First-principles data

formula	symmetry	case	experiment	functional	remark	result
Sr3RuN3	P6_3/m	-	-	r2SCAN	-	net magnetization 0.00 Bohr magnetons per atom
Ba2Ac2Fe4O11	Cmmm	-	-	r2SCAN+U	-	average partial charge on barium by Bader partitioning 1.57 e; average partial charge on iron by Bader partitioning 1.82 e; average partial charge on actinium by Bader partitioning 2.27 e; average partial charge on oxygen by Bader partitioning -1.36 e
Cs4AgCdSnSb	Cm	(010) surface	-	r2SCAN+rVV10	-	VBM depth below vacuum 1.56 eV
TiNb2Ge6	C222	-	-	PBEsol+DMFT	-	largest screened d-shell local moment in the paramagnetic phase 0.084 μB; largest instantaneous d-electron local moment 1.727 μB; mass enhancement m*/m 1.089
amorphous Al-doped Y2O3 (19 cation % Al)	-	-	-	r2SCAN+rVV10	a learned potential made the glass	harmonic c_V at 500 K 0.558 J g⁻¹ K⁻¹; harmonic c_V at 600 K 0.574 J g⁻¹ K⁻¹
Ti3Zn2Ga	P4/mmm	-	-	optB88-vdW	-	V/N 15.4 Å^3/atom
AgMg(SeO3)2	C2/m	-	-	r2SCAN	-	AFM ordering temperature (T_N) 47 K; magnetic transition temperature (MFA) 170 K; Curie–Weiss temperature -173 K; magnon energy bandwidth 88 meV; maximum magnon velocity 69 km/s; minimum magnon velocity v_min 2.4 km/s
Co2MnAl	P4/mmm	-	-	r2SCAN	-	cobalt site moment 0.76 μB; manganese site moment 2.97 μB; aluminum site moment -0.09 μB
F-43m CdSe(100)/F-43m CuI(100) interface, fit 2	-	-	-	HSE06	not checked against measurements	valence band offset (CdSe relative to CuI) -1.28 eV; conduction band offset (CdSe relative to CuI) -2.44 eV
SmCoSb2	P4/nmm	-	-	r2SCAN	-	net magnetic moment excluding 4f moments 0.00 μB per formula unit
Mo2AsP3	Cm	-	-	r2SCAN	-	modulus of rigidity 127 GPa; elastic modulus (E) 306 GPa
Rb4Ge(P2S6)2	C2/c	-	-	r2SCAN+D4	-	ΔH_f -0.80 eV per atom
Pb5SnS5Se	P3m1	+1.2% biaxial strain in the (0001) plane	-	PBEsol	-	lowest Γ-point phonon frequency excluding acoustic modes (imaginary reported as negative) 28.21 cm^-1
Ba3TiS5	I4/mcm	Al on Ti's site, in the growth that favours it most	-	r2SCAN+rVV10 with HSE06 band edges	further charges may be stable	defect formation energy E^f for a mid-gap Fermi level -0.33 eV
TaRh2	Pnma	-	-	r2SCAN	-	modulus of rigidity 69.4 GPa; elastic modulus (E) 191 GPa; Poisson's ratio (μ) 0.38; crystal density 14.2 g/cc; bulk modulus (K) 253 GPa; universal elastic anisotropy (A_U) 0.89
BaHoFe2O5	Pmma	-	-	r2SCAN+U	-	Ba-site V_zz 8.20 ×10²¹ V/m²; Ba quadrupolar asymmetry parameter η_Q 0.23; magnitude of the Ba quadrupole coupling constant 46.8 MHz; frequency of the uppermost Ba NQR line 23.6 MHz
LiAlO2	P41212	-	LiAlO2 (phase not stated): Debye temperature = 676 K (calorimetric, low-temperature heat capacity)	r2SCAN+D3	-	longitudinal acoustic velocity (v_L) 8.11 km/s; shear wave velocity 4.49 km/s; Debye temperature θ_D 681 K
RbNa5I6	C2/m	-	-	r2SCAN+rVV10	-	nearest-neighbour Na–I distance 3.09 Å; nearest-neighbour Rb–I distance 3.48 Å
Ta3Nb2B6	Cmmm	-	-	r2SCAN	-	orbital-resolved DOS at E_F for Ta 5d (eV⁻¹ per Ta atom) 0.41; orbital-resolved DOS at E_F for Nb 4d (eV⁻¹ per Nb atom) 0.47; orbital-resolved DOS at E_F for B 2p (eV⁻¹ per B atom) 0.061
chalcopyrite BeGeP2	-	at 600 K	-	r2SCAN	-	cubic anharmonic force as a percentage of the harmonic force at classical thermal displacements 20; four-phonon scattering as a percentage of all scattering of heat-carrying phonons 13; percentage contribution of tunneling to thermal conductivity 1
C2H6N10O2	P-1	at 2 GPa	C2H6N10O2 (P-1): a = 4.75, b = 5.893, c = 6.704 Å (single crystal, 153.15 K, single-crystal X-ray diffraction, on the paper's own axes)	r2SCAN+D3(BJ)	-	unit-cell edge length a 4.707 Å; unit-cell edge length b 5.674 Å; c-axis length 6.512 Å; crystal density 2.088 g/cc; mean nearest-neighbour (NN) spacing 1.208 Å; shortest center-to-vertex distance in the H coordination polyhedron 1.045 Å
Ba6NiAu3	P2_1/c	-	-	r2SCAN	-	Ni-site V_zz 1.41 ×10²¹ V/m²; Ni quadrupolar asymmetry parameter η_Q 0.64; magnitude of the Ni quadrupole coupling constant 5.51 MHz; frequency of the uppermost Ni NQR line 2.94 MHz
Na2InPaTe4	P2/m	-	-	r2SCAN+rVV10	-	indium 5s occupation number per atom 1.5; occupied In 5s band center relative to the Fermi level -4.24 eV; indium 5p occupation number per atom 1.5; protactinium 6d occupation number per atom 2.7; protactinium 5f occupation number per atom 1.8; occupied Pa 5f band center relative to the Fermi level -1.15 eV
UHCl6	P-1	-	-	r2SCAN+rVV10	-	uranium site moment 1.08 μB
Ag5Au2Bi	Immm	-	-	r2SCAN	-	Bi-site V_zz 15.1 ×10²¹ V/m²; Bi quadrupolar asymmetry parameter η_Q 0.55; magnitude of the Bi quadrupole coupling constant 154 MHz; frequency of the uppermost Bi NQR line 25.0 MHz
Fm-3m Al(110)/F-43m BP(110) stack	-	-	-	r2SCAN+rVV10	-	closest atomic contact across the interface 2.19 Å; interface dipole Δ -1.47 eV
BaAgRhF6	P312	electron transport	-	r2SCAN+SOC	The electrons are so heavy that they may hop rather than move in bands, which the calculation assumes	highest power factor normalised by the relaxation time at 300 K 12 ×10¹⁰ W/(m K² s); highest power factor normalised by the relaxation time at 600 K 11 ×10¹⁰ W/(m K² s); highest power factor normalised by the relaxation time at 900 K 8.5 ×10¹⁰ W/(m K² s)
CaTaWC	Amm2	no spin	-	r2SCAN	-	calculated VBM–CBM gap 0.00 eV
Sm5Ga3	I4/mcm	-	-	r2SCAN	-	average atomic basin volume of samarium from Bader analysis 24.2 Å³; average atomic basin volume of gallium from Bader analysis 32.1 Å³
Pb4MgS2Se3	R-3m	-	-	PBE0	-	V/N 26.5 Å^3/atom
Sc3MgN	Pm	-	-	r2SCAN	-	nearest-neighbour Sc–N distance 2.20 Å; closest Sc–Sc contact distance 3.05 Å; nearest-neighbour Sc–Mg distance 3.19 Å
CsMg4SbBi2	P4/mmm	-	-	r2SCAN	doubtful	ε_s 14.0